[DFT-HSE06] RbNiCrF6 (space group P312, no. 149): theoretical electronic band gap = 5.8 eV
[DFT-HSE06] CaAg4F6 (space group P1, no. 1): theoretical electronic band gap = 2.4 eV
[DFT-HSE06] C6H8N2OS (space group P2_1/c, no. 14): theoretical electronic band gap = 4.4 eV
[DFT-r2SCAN] Y2HfP3 (space group I4/mmm): theoretical electronic band gap = 0.0 eV
[DFT-r2SCAN] Ba3Zn2O5 (space group Pbca, no. 61): theoretical electronic band gap = 2.8 eV
[PBE0] HoN (space group Fm-3m, no. 225) (remark: 4f levels left out): theoretical electronic band gap = 1.5 eV; vs measured: HoN (Fm-3m): smallest direct gap = 1.48 eV (film, optical spectroscopy)
[DFT-PBEsol] Al3Ga4N4As3 (space group Imm2, no. 44), on the lattice of Al3Ga4N4P3: theoretical electronic band gap = 0.0 eV
[GW (G0W0@r²SCAN)] BaP10 (space group Cmc2_1, no. 36): theoretical electronic band gap = 2.0 eV
[r²SCAN+rVV10] C16H12HgN6O4 (space group P-1, no. 2): theoretical electronic band gap = 2.4 eV
[DFT-HSE06] ordered Cs0.8K0.2I (space group I4/mmm, no. 139): theoretical electronic band gap = 4.9 eV
[BEEF-vdW] Al3BP3Sb (space group Pmm2, no. 25): theoretical electronic band gap = 0.0 eV
[DFT-HSE06] CrVTe4 (space group C2/m): theoretical electronic band gap = 0.0 eV
[DFT-HSE06] Li2Sn3O7 (space group P-1): theoretical electronic band gap = 4.0 eV
[DFT-HSE06] KPb2NpBr8 (space group P2/m, no. 10): theoretical electronic band gap = 3.1 eV
[DD-r²SCANH] Cu2InBS4 (space group I-4, no. 82): theoretical electronic band gap = 2.5 eV
[MN12-SX] Y2Pt2NiPdIn2 (space group P3m1, no. 156), 1 + 1 superlattice: theoretical electronic band gap = 0.0 eV